DFT results

| Crystal | Symmetry | System | Theory | Remark | Result | observed |
|---|---|---|---|---|---|---|
| Al2CoRh | #123 | (110) surface, t_film = 4.2 Å | PBE | - | E_surf 2.07 J/m2 | - |
| 33.5 nm As-doped Si (3×10²⁰ cm⁻³) on B-doped Si (5×10¹⁸ cm⁻³) after annealing at 1250 °C for 0.0046 s with 5 times the interstitial concentration | - | - | r²SCAN solubility by mass action in a pair-diffusion simulation | - | active surface doping concentration 22.2 10¹⁹ cm⁻³ | - |
| TlF (thallium fluoride) | #63 | - | PBE | - | density 5.83 g/cm3; formation energy with respect to competing phases -303 meV/atom; E_coh 3.31 eV/atom | TlF (Pbcm): density 8.23 g/cm³ (277 K), cohesive energy 582 kJ/mol (heats of formation) |
| Gd2O2S3Zn2 | #119 | - | PBE | - | maximum local magnetic moment 6.77 μ_B; magnetic polarization J 0.00 T; ferromagnetic stabilization energy relative to the lowest competing magnetic order -7 meV per magnetic atom | - |
| K4O18Si3Ta4 | #215 | - | HSE06 | - | calculated direct band gap 5.48 eV; calculated electronic band gap E_g with SOC included 5.27 eV | - |
| KBaNb2O6 | Fm-3m | - | r²SCAN | - | density 5.73 g/cm3; formation energy with respect to competing phases -3 meV/atom; E_coh 6.26 eV/atom; total DOS at the Fermi energy 0.19 per eV per atom | - |
| Cl6Sn2Zn | #13 | - | HSE06 | - | calculated band-gap energy 4.11 eV | - |
| LaRu3Si2 | #191 | (0001) in-plane biaxial strain of -1.6% | MACE-MPA-0 (machine-learned potential) | - | energy relative to the unstrained structure 4.005 meV/atom; average of the two in-plane principal stresses (tension taken as positive) -2.309 GPa | - |
| RbSbSr | #216 | temperature: 300 | Boltzmann equation in PET-MAD, on a structure that the potential relaxed and DFT didn't | - | isotropic average of the lattice thermal conductivity κ_l at 300 K from MLP-based BTE calculations 1.83 W/m-K; BTE-calculated κ_latt in the direction of easiest heat flow at 300 K (ML interatomic potential) 1.83 W/m-K; phonon thermal conductivity κ_ph in the direction where it is lowest, from the Boltzmann equation with an ML potential at 300 K 1.83 W/m-K; ratio of maximum to minimum directional lattice thermal conductivity at 300 K from the Boltzmann transport equation with a machine learning interatomic potential 1.00; average isotopically pure lattice thermal conductivity at 300 K (BTE, machine-learning potential) 1.84 W/m-K; mean frequency-normalised phonon linewidth at 300 K from MLIP-based Boltzmann transport 3.3 % | - |
| ordered AlP0.5As0.5 | #156 | - | HSE06 | - | calculated band-gap energy 2.41 eV | - |
| B2 CoAl | Pm-3m | - | PBE | - | elastic stiffness c44 141.2 GPa; VRH Poisson's ratio 0.247; aggregate compressional wave velocity V_P 7.281 km s⁻¹; S-wave velocity of the polycrystalline material 4.220 km s⁻¹; Debye temperature Θ_D from the average sound velocity 616.3 K | Debye temperature 630 K (calorimetric, adiabatic low-temperature calorimetry) |
| LuAgSe2 | P-421m | - | HSE06 | - | calculated band-gap energy 1.89 eV | - |
| La5O12Re2 | #12 | - | r²SCAN | - | density 7.14 g/cm3; formation energy with respect to competing phases 44 meV/atom; E_coh 6.70 eV/atom | - |
| TaIrSi | Pnma | - | r²SCAN | - | formation energy from the elements -0.88 eV/atom | - |
| Ni2Sn2Tb | #129 | - | r²SCAN | - | density 8.94 g/cm3; total DOS at the Fermi energy 0.542 per eV per atom | - |
| GeTe | Pmn21 | - | optB86b-vdW | - | formation energy from the elements -0.09 eV/atom | GeTe (R3m): formation enthalpy -33.5 kJ/mol |
| CoCsO2 | #43 | - | HSE06 | - | volume per atom 18.1 Å^3/atom | - |
| hexagonal lanthanum chloride | - | - | r²SCAN+rVV10 | - | lowest zone-center optical phonon frequency 84 1/cm; highest Γ-point phonon frequency including LO–TO splitting 258 1/cm | - |
| rhombohedral yttrium oxyfluoride | #166 | - | PBEsol | without LO-TO splitting | ω_max(Γ) 487 1/cm | - |
| Cl2I6Mg3Sn | #164 | - | r²SCAN+rVV10 | - | net magnetic moment μ 0.00 Bohr magnetons per atom | - |
| BrFGe | #19 | - | HSE06 | - | calculated band-gap energy 4.30 eV | - |
| AgF8H4Li3 | #166 | - | SevenNet-l3i5 (machine-learned potential) | - | arithmetic mean of the Voigt and Reuss shear moduli 11.94 GPa; isotropic Young's modulus in the Voigt–Reuss–Hill (VRH) scheme 32.69 GPa; elastic stiffness c11 54.00 GPa; elastic stiffness c12 25.45 GPa; elastic stiffness c13 30.92 GPa; elastic stiffness c33 115.4 GPa | - |
| Al2Ga2Sr | #139 | - | r²SCAN | - | flat-surface absorptance averaged over the solar spectrum 42 %; plasmonic figure of merit −ε′/ε″ at 633 nm 0.00; reflectance at 633 nm 53 %; visible light transmittance of a film 10 nm thick 13 % | - |
| Ca3UN4 | I4/mmm | - | r²SCAN | - | net magnetic moment μ 0.00 Bohr magnetons per atom | - |